Computed values

Calculations on TlCdBr2F (#11) with r2SCAN+rVV10 yield an average Tl Bader charge of 0.80 e, an average Cd Bader charge of 1.15 e, an average Br Bader charge of -0.58 e and an average F Bader charge of -0.79 e.

Calculations on CsLiCdTe2 (#119) with SOGGA yield an average volume per atom of 32.1 A^3/atom.

Calculations on Zr6CuSb2 (#189) with r2SCAN yield a lightness (L*) of 77, a redness (a*) of -1, a CIELAB b* of 5 and a chroma in the CIE L*a*b* colour space of 5.

Calculations on CrB4(100) deposited on SrGa4(112) with r2SCAN+rVV10 yield a W_sep of 3.24 J m-2, a minimum atom–atom distance between film and substrate of 2.21 Å and a ΔΦ (CrB4 relative to SrGa4) of -0.00240 eV.

Calculations on TiW (#51) with r2SCAN yield a stiffness matrix element C11 of 277 GPa, a stiffness matrix element C12 of 159 GPa, a stiffness matrix element C13 of 133 GPa, a stiffness matrix element C22 of 268 GPa, a stiffness matrix element C23 of 141 GPa and a stiffness matrix element C33 of 241 GPa.

Calculations on the (21-30) Ti2Ni3Si surface (#194) (no spin) with PBEsol yield a surface energy σ of 2.61 J m-2.

Calculations on ZrTiIr4Cu2 (#123) with r2SCAN yield an a-axis length of 3.968 Å, a cell parameter along the c axis of 14.65 Å, a density of 14.90 g/cm³, an average nearest-neighbour interatomic distance of 2.680 Å, a minimum distance from Zr to its nearest neighbors of 2.745 Å and a d_max from Zr to its first coordination shell of 2.806 Å.

Calculations on NaIn2MoF8 (#12) with r2SCAN+U yield a hole effective mass along b of 2.5 m0, a hole mass parallel to the c-axis of 4.4 m0 and an effective hole mass m_h along the reciprocal axis a* of 7.5 m0.

Calculations on a small hole polaron in Tb3WO6(BO3) (#173) with r2SCAN yield a trapping energy E_trap of 0.75 eV, a level position above the VBM of 2.31 eV and a structural distortion energy ΔE_dist of 1.56 eV.

Calculations on SrCuAl3 (#107) with r2SCAN (remark: metallic, and in good metals electrons carry most of the heat) yield a carrier thermal conductivity LσT at 300 K calculated with PBEsol of 68 W/m-K, a bulk/shear modulus ratio of 1.47, a speed of sound (longitudinal) of 5.81 km s⁻¹, a transverse acoustic velocity of 3.47 km s⁻¹, a Debye sound velocity v_D of 3.84 km s⁻¹, a T_D of 420 K and a κ_ph,min of 0.96 W/m-K.

With HSE06, we obtain for CuInHfTe2S (#63) a calculated band gap of 0.63 eV.

With r2SCAN, we obtain for Ca6MgCu2 (Immm) a D(E_F) of 0.92 per eV per atom.

With r2SCAN with HSE06 band edges, we obtain for Mg_Sn in magnesium metastannate (#161) (remark: further charges may be stable) a number of unpaired electrons (q = +2) of 0.00, a number of unpaired electrons (q = 0) of 0.00, a number of unpaired electrons (q = -1) of 1 and a number of unpaired electrons (q = -2) of 0.00.

With r2SCAN, we obtain for Pt2Cu2Zn7 (#44) an average Bader volume of Pt of 20.6 Å^3, an average Bader volume of Cu of 12.8 Å^3 and an average Bader volume of Zn of 12.5 Å^3.

Calculations on N_O in columbite magnesium metaniobate (site 8d at 0.24 0.38 0.42, in the growth that favours it most) with r2SCAN with HSE06 band edges (remark: further charges may be stable) yield an E_form (E_F at midgap) of 2.06 eV.

Calculations on P21/m TaSe3(10-1) on R-3m BaTiF6(11-20) with r2SCAN+rVV10 (remark: this method failed a lab check: work of separation) yield a W_sep of 0.18 J m-2.

With r2SCAN, we obtain for Cu3VO6 (P-1) a density of 5.27 g/cm³, a formation energy ΔE_cp relative to the most competing phases of 10 meV atom⁻¹ and an E_coh per atom of 4.68 eV per atom.

Calculations on hole carriers in ordered Ga0.25Al1.75O3 (#148) with r2SCAN with spin–orbit coupling yield a thermopower S with 1e+18 carriers/cm³ at 900 K of 848 μV/K, a thermopower S with 1e+19 carriers/cm³ at 900 K of 649 μV/K, a thermopower S with 1e+20 carriers/cm³ at 900 K of 451 μV/K and a thermopower S with 1e+21 carriers/cm³ at 900 K of 254 μV/K.

With Boltzmann equation in PET-OMat, on a structure that the potential relaxed and DFT didn't, with Be's mass set to 24.3, we obtain for beryllium chromite (#227) (temperature: 300, mass of: Be, mass: 24.3) an average lattice thermal conductivity at 300 K from the Boltzmann transport equation (machine-learned potential, mass of one element changed) of 23.61 W/m-K, a lattice thermal conductivity along the most conductive direction at 300 K from the Boltzmann transport equation (machine-learned potential, atomic mass of one element changed) of 23.61 W/m-K, a lowest directional κ_L at 300 K from the phonon Boltzmann transport equation using a machine-learning interatomic potential, with one element's mass modified of 23.61 W/m-K, a κ_L,max/κ_L,min at 300 K with the mass of one element altered (MLIP, BTE) of 1.00, an isotopically pure κ_lat at 300 K (orientational average, phonon BTE, machine-learned force field, mass substitution on one element) of 23.75 W/m-K and an average phonon linewidth-to-frequency ratio at 300 K from the Boltzmann transport equation using a machine-learned potential with the mass of one element altered of 0.98 %.

With r2SCAN+rVV10, we obtain for C12H17N3O3 (P-1) an energy above the convex hull of 226 meV atom⁻¹, an E_coh per atom of 4.63 eV per atom and a density of 1.41 g/cm³.

Calculations on Y2CrS4 (Pca21) with r2SCAN yield a stiffness matrix element C44 of 30.0 GPa, a stiffness matrix element C55 of 38.7 GPa and a stiffness matrix element C66 of 46.5 GPa.

With r2SCAN, we obtain for LaInOSe2 (#129) an energy above the convex hull of 0.0 meV atom⁻¹, an E_coh per atom of 4.89 eV per atom and a density of 6.16 g/cm³.

With r2SCAN, we obtain for Mg2HfAu3 (#123) a product of resistivity and electron mean free path along the least favourable axis of 20.6 ×10⁻¹⁶ Ω m².

With r2SCAN+rVV10, we obtain for IrSbSe4 (C2/m) a shear modulus of 26.5 GPa, a Young modulus of 64.9 GPa, a Poisson's ratio of 0.23, a density of 7.30 g/cm³, a bulk modulus B of 25.7 GPa and an elastic anisotropy index Aᵁ of 5.3.

With r2SCAN, we obtain for CrMnAs2 (#164) a heat of formation of -0.43 eV per atom.

Calculations on Th6Mn23-type Lu6Fe23 (Fm-3m) with r2SCAN yield a magnetization of 1.49 T and a spin polarization P at the Fermi energy of 9 %.

Measurements on TiTe2 (P-3m1) find a volume of 26.76 Å³/atom (diffraction). With r2SCAN+rVV10, we obtain for titanium(IV) telluride (#186) an average volume per atom of 27.8 A^3/atom.

Calculations on Sc2PBi (#194) with r2SCAN yield a wavenumber of the lowest-lying optical phonon at the Brillouin zone centre (negative if imaginary) of 58.59 1/cm.

In the lab, LaAlO3 (R-3c) shows a band gap of 5.6 eV (single crystal, optical measurement). In the lab, LaAlO3 (perovskite) shows a band gap of 5.6 eV (d-state bandgap). In the lab, LaAlO3 (perovskite, R-3c) shows a density of 6.532 g/cm³ (from unit-cell volume). Calculations on cubic perovskite lanthanum aluminium oxide with r2SCANh yield a calculated E_g (direct) of 4.92 eV, a calculated E_g^SOC of 4.78 eV, a density of 6.58 g/cm³ and a formation energy ΔE_cp relative to the most competing phases of -71 meV atom⁻¹.

With PBEsol, we obtain for Sr3NiPd8 (#160) a bulk modulus of 109 GPa.

Calculations on Ti3MoZn2 (#65) with r2SCAN yield an ω_p of 2.55 eV, a r.m.s. Fermi speed of 1.98 ×10⁵ m/s, an interconnect figure of merit ρλ of 15.9 ×10⁻¹⁶ Ω m², a lowest plasma frequency ω_p of 2.18 eV, a maximum Drude plasma frequency of 2.80 eV and a resistivity scaling figure of merit ρλ for the best axis of 13.1 ×10⁻¹⁶ Ω m².

With r2SCAN, we obtain for Sr2Al2GeO7 (P21) (at 600 K) a single-grain lattice thermal conductivity κ_l (a axis, 100 nm grain) of 1.3 W/m-K, a b-axis lattice thermal conductivity of a single 100 nm grain of 1.9 W/m-K and a lattice thermal conductivity κ_L of an individual 100 nm crystallite along the c axis of 1.8 W/m-K.